Simulation summary

At the r²SCAN level, monoclinic Ni$_{2}$Sr$_{2}$As$_{2}$N (No. 12) (uniaxially strained by +1% along [001]) shows a lattice constant a of 11.60 Å, a lattice constant b of 3.963 Å, a lattice constant c of 7.121 Å, a density of 5.708 g/cm³, a mean distance to the nearest neighbour of 2.209 Å and a shortest distance from As to its first shell of neighbours of 2.358 Å.

At the r²SCAN level, orthorhombic Pt$_{2}$Ta (No. 63) shows a lattice constant a of 8.435 Å, a lattice constant b of 4.808 Å, a lattice constant c of 4.767 Å, a density of 19.62 g/cm³ and a mean distance to the nearest neighbour of 2.716 Å. When it is measured, a = 8.403, b = 4.785, c = 4.744 Å (diffraction, on the paper's own axes).

At the vdW-DF-cx level, hexagonal AlNiY (No. 189) shows a lattice constant a of 6.889 Å and a lattice constant c of 3.884 Å. As measured, AlNiY (P-62m) has a = 7.04, c = 3.84 Å (ZrNiAl type).

At the r²SCAN level, orthorhombic CuMn$_{5}$Ge$_{2}$ (No. 38) shows a lattice constant a of 4.414 Å, a lattice constant b of 5.505 Å, a lattice constant c of 9.346 Å, a density of 7.071 g/cm³, a mean distance to the nearest neighbour of 2.680 Å and a shortest distance from Ge to its first shell of neighbours of 2.659 Å.

According to r²SCAN, Ba2As (Fm-3m) has a lattice constant a of 7.845 Å, a density of 4.810 g/cm³ and a mean distance to the nearest neighbour of 3.397 Å.

According to GGA-PBEsol, CoPtCu5 (Cm) has a lattice constant a of 4.471 Å, a lattice constant b of 2.586 Å, a lattice constant c of 14.56 Å, a density of 11.34 g/cm³, a mean distance to the nearest neighbour of 2.511 Å and a mean distance from Co to its 12 nearest neighbours of 2.540 Å.

According to r²SCAN, orthorhombic ordered Hg$_{0.75}$Zn$_{0.25}$Se (No. 38) has a lattice constant a of 4.266 Å, a lattice constant b of 8.573 Å, a lattice constant c of 12.16 Å, a density of 7.338 g/cm³, a mean distance to the nearest neighbour of 2.571 Å and a shortest distance from Hg to its first shell of neighbours of 2.644 Å.

According to r²SCAN, tetragonal PdIr$_{2}$Zr (No. 123) has a lattice constant a of 3.991 Å and a lattice constant c of 3.918 Å.

According to r²SCAN, TaNb14Sn (P4/mmm) has a lattice constant a of 6.630 Å and a lattice constant c of 6.644 Å.

At the r²SCAN level, tetragonal InAgAuPd (No. 119) shows a lattice constant a of 4.225 Å, a lattice constant c of 7.795 Å, a density of 12.56 g/cm³, a mean distance to the nearest neighbour of 2.874 Å, a shortest distance from Au to its first shell of neighbours of 2.874 Å and a longest distance from Au to its first shell of neighbours of 2.987 Å.

According to r²SCAN, Cu5Ga (Cmmm) (-1% biaxial strain in the (001) plane) has a lattice constant a of 3.622 Å, a lattice constant b of 10.58 Å, a lattice constant c of 3.711 Å, a density of 9.050 g/cm³, a mean distance to the nearest neighbour of 2.517 Å and a shortest distance from Cu to its first shell of neighbours of 2.493 Å.

At the GGA-PBEsol level, cubic ordered Cd$_{0.75}$Zn$_{0.25}$O (No. 215) shows a lattice constant a of 4.920 Å, a density of 6.506 g/cm³, a mean distance to the nearest neighbour of 2.055 Å and a mean distance from Cd to its 4 nearest neighbours of 2.187 Å.

According to HSE06, triclinic AlGaCdSSe$_{3}$ (No. 1) (under biaxial strain of -1% in the (001) plane) has a lattice constant a of 5.695 Å, a lattice constant b of 5.742 Å, a lattice constant c of 6.720 Å, a density of 4.489 g/cm³, a mean distance to the nearest neighbour of 2.369 Å and a shortest distance from Cd to its first shell of neighbours of 2.555 Å.

According to r²SCAN+D3(BJ), S (Pnnm) (at 4.5 GPa) has a lattice constant a of 4.165 Å, a lattice constant b of 8.814 Å, a lattice constant c of 13.60 Å, a density of 2.560 g/cm³, a mean distance to the nearest neighbour of 2.036 Å and a shortest distance from S to its first shell of neighbours of 2.033 Å. When S (Pnnm) is measured, a = 4.725, b = 9.104, c = 14.532 Å (diffraction, on the paper's own axes). When S (cyclododecasulfur (S12), orthorhombic, Pnnm) at ambient pressure is measured, the density is 2.02 g/cm³ (single crystal, X-ray).

According to r²SCAN, La5CoSn (P4/mmm) (-3.6% biaxial strain in the (001) plane) has a lattice constant a of 4.822 Å, a lattice constant c of 8.629 Å, a density of 7.218 g/cm³, a mean distance to the nearest neighbour of 3.057 Å, a shortest distance from Co to its first shell of neighbours of 2.916 Å and a longest distance from Co to its first shell of neighbours of 2.916 Å.

According to r²SCAN, tetragonal HgNiPt$_{4}$ (No. 123) has a lattice constant a of 2.819 Å, a lattice constant c of 11.54 Å, a density of 18.83 g/cm³, a mean distance to the nearest neighbour of 2.704 Å and a mean distance from Hg to its 12 nearest neighbours of 2.883 Å.